First-principles data

We ran r2SCAN on SrGe₄Se₂S₃ in Immm, no. 71 and found that its hole mass (harmonic mean over directions) is 0.107 m_e. When Ba2IrCu in Amm2 is calculated with r2SCAN, the mean Bader basin volume (Ba) is 30.1 Å³, the mean Bader basin volume (Ir) is 34.9 Å³ and the mean Bader basin volume (Cu) is 23.6 Å³. When GaMgLaTe₄ in I4̄, no. 82 is calculated with r2SCAN+rVV10, the shear modulus is 19 GPa and the Young's modulus is 49 GPa. When IrY₃ in Cmcm, no. 63 is calculated with PBEsol, the volume is 25.9 Å³ per atom. When Ir₅TiSc₂B₂ in P4/mbm, no. 127 is calculated with r2SCAN, the absorption of a small sphere in water (400 to 700 nm) is 8.8 μm²/μm³ and the absorption of a small sphere in water (700 to 1350 nm) is 3.5 μm²/μm³. When Zn₂MgTe₃ in C222₁, no. 20 (at the lattice parameters of CdZn₂Te₃) is calculated with r2SCAN, the mean distance to the nearest neighbour is 2.688 Å and the mean distance from the Mg site to its 4 nearest neighbours is 2.792 Å. When Mo₃W₂Nb in Amm2, no. 38 is calculated with PBEsol, the lowest optical phonon at the zone centre (negative if imaginary) is 125.0 cm⁻¹, the electron-phonon coupling constant λ is 0.273 and the electrons' mean free path at 300 K is 17.81 nm. Measurements on Bi (R-3m) find a volume of 34.99 Å³/atom (4 K, diffraction). When simple cubic elemental bismuth is calculated with r2SCAN, the volume is 34.5 Å³ per atom.